Calculated properties

Within r2SCAN, tetragonal NbBO4 in I41/amd is found to have a static permittivity of 16.8.
Within r2SCAN, monoclinic NiCoSe4 in P2/m is found to have a largest atomic moment of 1.17 μB, a magnetisation of 0.11 T, a size of the spin polarisation at Fermi level of 98 % and a lead of parallel spins over the best other order of -24 meV per magnetic atom.
orthorhombic YAuCuIn in Imm2 was studied in HSE12s, where its calculated band gap equals 0.00 eV.
Within r2SCAN, tetragonal MgAu2Al in P4/mmm is found to have a states at the Fermi level per eV per atom of its element (Au 5d) of 0.058 and a states at the Fermi level per eV per atom of its element (Al 3p) of 0.30.
Within r²SCAN+rVV10 and r²SCAN, tetragonal Cd2SnSiAs4 in I-4 is found to have a mean electronic permittivity of 12.61.
a-ZnSnInOx (Zn:Sn:In = 39:37:24) was studied in r²SCAN with HSE06's shift (remark: a learned potential made the glass), where its refractive index at 633 nm equals 2.110.
orthorhombic Pt8GaGe2 in Immm was studied in r2SCAN, where its energy of formation equals -0.35 eV/atom.
monoclinic RhPSe in P21/c was studied in r2SCAN, where its energy above hull equals 22 meV/atom, its cohesive energy equals 4.52 eV/atom and its density equals 6.91 g/cm³. When RhPSe (pyrite type, P213) is measured, the density is 7.26 g/cm³ (298 K, ordered, X-ray density).
Within r2SCAN, the neutral magnesium vacancy (VMg) in trigonal MgPbSnS3 in P3m1 (24-atom cell) is found to have a calculated widest gap near the Fermi level of 0.709 eV and a calculated gap between filled and empty levels of 0.709 eV.
Within PET-MAD-S 1.6 (machine-learned potential), monoclinic MgBeCd4Se2Te4 in C2 is found to have a volume of 30.2 Å³/atom.
Within r2SCAN, ζ′-Au5Sn (-1.5% biaxial strain in the (11-20) plane) is found to have a density of states within about 0.2 eV of the Fermi level of 0.273 states/eV per atom and a mean in-plane stress, positive in tension of -1.795 GPa.
hexagonal SrC3 in P63/mmc was studied in PET-MAD, harmonic, on a structure that the potential relaxed and DFT didn't, where its lowest optical phonon at Γ (negative if imaginary) by a learned potential equals 33 cm⁻¹, its highest phonon at Γ without the LO shift by a learned potential equals 1678 cm⁻¹, its lowest phonon among the waves that double the cell (negative if imaginary) by a learned potential equals 20 cm⁻¹, its most imaginary phonon (negative, or 0 if there is none) by a learned potential equals 0 cm⁻¹, its top of the phonon spectrum by a learned potential equals 1678 cm⁻¹ and its mean phonon frequency by a learned potential equals 567 cm⁻¹.
monoclinic PbPr2Si2S8 in Cc was studied in r2SCAN, where its energy of formation equals -1.44 eV/atom.
Within r2SCAN, the (110) surface of FeCr2Se4 in C2/m (ending in half a plane of Fe over Se, from the bulk band edges) is found to have a surface electron affinity of 5.05 eV.
Within PET-OMat-S (machine-learned potential), tetragonal CaRu2C2 in I4/mmm (remark: without LO-TO splitting) is found to have a top optical phonon of 519 cm-1.
Zn4HfN4 in P1 was studied in r2SCAN, where its volume equals 11.8 Å³/atom.
Within r²SCAN + spin-orbit coupling, electrons in rhombohedral RbLuS2 in R-3m is found to have a highest power factor over relaxation time (300 K) of 12 ×10¹⁰ W/(m K² s), a highest power factor over relaxation time (600 K) of 33 ×10¹⁰ W/(m K² s) and a highest power factor over relaxation time (900 K) of 60 ×10¹⁰ W/(m K² s).
Within PBEsol, hexagonal ZrNiSi in P63mc (remark: without LO-TO splitting) is found to have a top optical phonon of 362 cm-1.
Within r2SCAN, hexagonal MgIn2 in P-62m (remark: doubtful) is found to have a density of states within about 0.2 eV of the Fermi level of 0.454 states/eV per atom.
Within r²SCAN+rVV10, monoclinic C12H30I4N2 in C2/m is found to have a field gradient Vzz (N) of 0.134 ×10²¹ V/m², a field gradient's asymmetry (N) of 0.58, a quadrupole coupling size (N) of 0.066 MHz and a highest NQR line (N) of 0.059 MHz.
A copper atom occupying a nickel lattice site (CuNi) in trigonal ScNi6Si6 in P-31m (1 in 18) was studied in r2SCAN, where its substitution energy equals 0.91 eV.
tetragonal Rb2PbCoO4 in I-4 was studied in r²SCAN+U, where its energy of formation equals -1.36 eV/atom.
zircon-type YAsO4 was studied in PBE, where its volume equals 13.5 Å³/atom. Experiment gives YAsO4 (I41/amd) a volume of 12.40 Å³/atom (diffraction).
An aluminum–carbon defect pair (AlIn–CO) in bixbyite In2O3 was studied in PBE0, where its binding energy (positive if they attract) (Al_In(0) + C_O(+2) → Al_In–C_O(+2)) equals 0.85 eV.
Within r²SCAN+U, BaCo2F6 in P-31m is found to have a hole mass (in the ab plane) of 36 m_e and a hole mass (along c) of 23 m_e.
Within HSE06, D022 Pd3In is found to have a lowest optical phonon at the zone centre (negative if imaginary) of 133.0 cm⁻¹.
Within HSE06, the (11-20) facet of hexagonal SrCuGe in P63/mmc (6.2 Å film) is found to have a work function of 3.11 eV.
Within r2SCAN, monoclinic Na3Cd2SbO6 in C2/m is found to have a nearest neighbours (Sb–O) of 2.01 Å, a nearest neighbours (Cd–O) of 2.31 Å and a nearest neighbours (Na–O) of 2.35 Å.
Within r2SCAN, tetragonal SrBeAsF in P4/nmm is found to have an electrons per atom (filled shells, As 4s) of 1.4, a band centre from the valence band top (filled shells, As 4s) of -10.42 eV, an electrons per atom (filled shells, As 4p) of 4.1, a band centre from the valence band top (filled shells, As 4p) of -2.48 eV, an electrons per atom (filled shells, F 2p) of 5.8 and a band centre from the valence band top (filled shells, F 2p) of -6.00 eV.
Within r2SCAN, cubic Ag in Fm-3m is found to have a density of states within about 0.2 eV of the Fermi level of 0.258 states/eV per atom, a mean Fermi velocity of 14.71 10⁵ m/s, a shear modulus (Hill average) of 30.09 GPa, a Young's modulus (Hill average) of 82.38 GPa, an elastic constant C11 of 126.0 GPa and an elastic constant C12 of 94.13 GPa. Measurements on it find a shear modulus of 30.3 GPa (293 K, isotropic aggregate), a Young's modulus of 83 GPa (fcc), a C11 of 124 GPa (single crystal, 300 K) and a C12 of 93.4 GPa (A1, single crystal, 298 K, adiabatic).
monoclinic AgNiO2 in P21/m was studied in r2SCAN, where its shear modulus equals 24 GPa and its Young's modulus equals 65 GPa.
The (010) surface of La3Pd5Si in Imma (ending in 2 Pd over La) was studied in r2SCAN, where its work function equals 3.82 eV.